compound & symmetry & system & functional & result & experiment \\
\hline
Ba2SiTe5 & Cm & - & DFT-HSE06 & theoretical VBM–CBM gap 0.80 eV & - \\
Ba2MgS2Br2 & I4/mmm, no. 139 & - & DFT-HSE06 & theoretical VBM–CBM gap 3.45 eV & - \\
Y3Au4Zn2 & Amm2, no. 38 & - & DFT-r2SCAN & Im ε_inter at ħω = 0.5 eV 94; Im ε_inter at ħω = 0.75 eV 44; Im ε_inter at ħω = 1 eV 32; Im ε_inter at ħω = 1.25 eV 21; Im ε_inter at ħω = 1.5 eV 16; Im ε_inter at ħω = 2 eV 16 & - \\
Mg2Au8Sn & Immm & - & DFT-r2SCAN & orbital-resolved DOS at E_F for Au 5d (eV⁻¹ per Au atom) 0.068; orbital-resolved DOS at E_F for Sn 5s (eV⁻¹ per Sn atom) 0.14; orbital-resolved DOS at E_F for Sn 5p (eV⁻¹ per Sn atom) 0.42 & - \\
Nb5Si3 (100) & I4/mcm, no. 140 & terminated by Nb over Si & DFT-r2SCAN & E_vac − E_F 4.29 eV & - \\
AgRhF5 & C2/c, no. 15 & - & DFT-r2SCAN & saturation magnetic polarisation J_s 0.12 T & - \\
Mo2ZnO4 & Fd-3m, no. 227 & +1.5% uniaxial strain along [110] & DFT-r2SCAN & cell volume per atom 11.1 Å^3/atom & - \\
C12H32Br2NiO4S6 & P-1, no. 2 & - & r²SCAN+rVV10 & number of 2p electrons per oxygen atom in filled states 5.0; oxygen 2p band centre (filled states only, valence band top at zero) -4.32 eV; number of 3p electrons per sulfur atom in filled states 3.9; sulfur 3p band centre (filled states only, valence band top at zero) -3.78 eV; number of 4p electrons per bromine atom in filled states 5.7; bromine 4p band centre (filled states only, valence band top at zero) -1.28 eV & - \\
SmRh(111)/SrSn2As2(0001) & - & - & r²SCAN+rVV10 & work of separation 2.00 J/m2; smallest cross-interface atomic separation 2.53 Å; contact potential difference -0.01 eV & - \\
CuAu4Zn3 & I4/mmm & - & DFT-r2SCAN & d_NN(Au–Zn) 2.70 Å; d_NN(Cu–Au) 2.71 Å & - \\
ordered Ta0.5Nb0.5Ge2 & C2/m, no. 12 & - & DFT-r2SCAN & reflectivity for light of wavelength 450 nm 57 %; reflectivity for light of wavelength 550 nm 53 %; reflectivity for light of wavelength 633 nm 52 %; reflectivity for light of wavelength 650 nm 53 % & - \\
NaLaSiO4 & Pnma, no. 62 & - & DFT-r2SCAN & formation energy from the elements -3.16 eV/atom & - \\
BaMgBr4 & I41/a, no. 88 & - & r²SCAN+rVV10 & E_above_hull 49 meV per atom; crystal binding energy relative to isolated atoms 3.75 eV/atom; calculated density 4.01 g cm⁻³ & - \\
Ca6Zn2In & Immm, no. 71 & - & DFT-r2SCAN & saturation magnetic polarisation J_s 0.003 T; spin polarization at E_F -1 % & - \\
MgCoMn3O8 & C2/m, no. 12 & - & r²SCAN+U & electron DOS effective mass 0.91 m0; conduction-band effective DOS at 300 K 2.2e+19 cm^-3; energy of the next same-spin conduction band above the lowest conduction band 1.59 eV; energy offset to the CBM of the other spin channel 0.62 eV; valence-band hole effective mass 1.4 m0; valence band DOS mass 0.93 m0 & - \\
M'-LuTaO4 & P2/c, no. 13 & -2.4% biaxial strain in the (100) plane & DFT-PBEsol & lowest optical-branch frequency at the BZ center (negative for an imaginary mode) 108.9 cm^-1; average high-frequency dielectric constant 4.901; static refractive index n(0) averaged over directions 2.214 & unstrained LuTaO4 (M'-type fergusonite, P2/a, P2/c): electronic permittivity = 4.18 (ceramic, 300 K, infrared reflectivity fit) \\
Ba2VO4 & P21/c, no. 14 & - & DFT-r2SCAN & formation energy from the elements -2.99 eV/atom & - \\
beta-TeI & - & scheme: MBD, parts: chains & the tool for HSE06 with many-body dispersion & HSE06 chain binding energy without vdW correction -8 meV/Å & - \\
Ba2CuOsO6 & I4/mmm, no. 139 & - & r²SCAN+U & saturation magnetic polarisation J_s 0.25 T; spin polarization at E_F 88 % & - \\
Ca6Ge2O & P21/c & - & DFT-r2SCAN & bulk-to-shear modulus ratio 1.18; P-wave velocity V_P 5.08 km/s; shear wave velocity 3.20 km/s; average elastic wave velocity v_m 3.52 km/s; θ_Debye 358 K; amorphous limit of the lattice thermal conductivity 0.75 W m⁻¹ K⁻¹ & - \\
Na2PdO2 & Immm, no. 71 & vanadium at the Pd position, in the growth that favours it most & r²SCAN with HSE06 band edges & energy of defect formation with the Fermi level at the gap centre 4.62 eV & - \\
Rb2GdScS4 & P-3m1, no. 164 & - & r²SCAN+rVV10 & m_h (∥ ab) 0.75 m0; m_h* along c 25 m0 & - \\
Ba5NiAg & C2/c, no. 15 & - & DFT-r2SCAN & unscreened plasma frequency 1.56 eV; rms band velocity at the Fermi level 2.41 ×10⁵ m/s; ρλ 52.1 ×10⁻¹⁶ Ω m²; min. plasma freq. 1.45 eV; ħω_p (max) 1.69 eV; product of resistivity and electron mean free path along the most favourable axis 44.7 ×10⁻¹⁶ Ω m² & - \\
Sc11Ni4Cu9 & P4/mmm, no. 123 & - & r²SCAN+rVV10 & shear modulus 44 GPa; Young modulus 118 GPa & - \\